DFT results

1. strontium indium selenide SrIn2Se4 (space group Fddd, No. 70), Mn atom occupying an In lattice site, Wyck. 32h, x/a = 0.09, y/b = 0.0, z/c = 0.95, allowed chemical potentials that minimize the defect's E_f: r²SCAN+rVV10 with HSE06 band edges formation energy with Fermi level at valence band top (charge -1) 1.59 eV
2. gallium aluminum nitride GaAl2N3 (space group Cm, No. 8): HSE06 electronic permittivity 4.45, refractive index 2.11, birefringence 0.038, reflectance below the gap 0.127, electronic polarisability 8.22 Å³ per formula unit [measured: GaAl2N3 (alloy, P63mc): refractive index = 2.174 (film, in the basal plane, prism coupling at 632.8 nm)]
3. MgSHI (space group P63mc, No. 186): HSE06 calculated least direct gap 4.41 eV, calculated band gap with spin-orbit coupling 3.93 eV, calculated least direct gap with spin-orbit coupling 4.03 eV
4. calcium iridium germanide CaIrGe2 (space group Cmcm, No. 63): r²SCAN absorption of a small sphere in water (400 to 700 nm) 24 μm²/μm³, absorption of a small sphere in water (700 to 1350 nm) 7.4 μm²/μm³
5. mercury zinc sulfide HgZnS2 (space group I-42d, No. 122): r²SCAN net moment 0.0 μB per atom
6. potassium chromium oxide KCr3O8 (space group P21/c, No. 14): r²SCAN+U shear modulus 24 GPa, Young's modulus 59 GPa
7. cobalt platinum germanide CoPt2Ge4 (space group C2/m, No. 12): r²SCAN net moment 0.0 μB per atom
8. MgH4O2I2 (space group C2/m, No. 12): r²SCAN+D3(BJ) static permittivity 6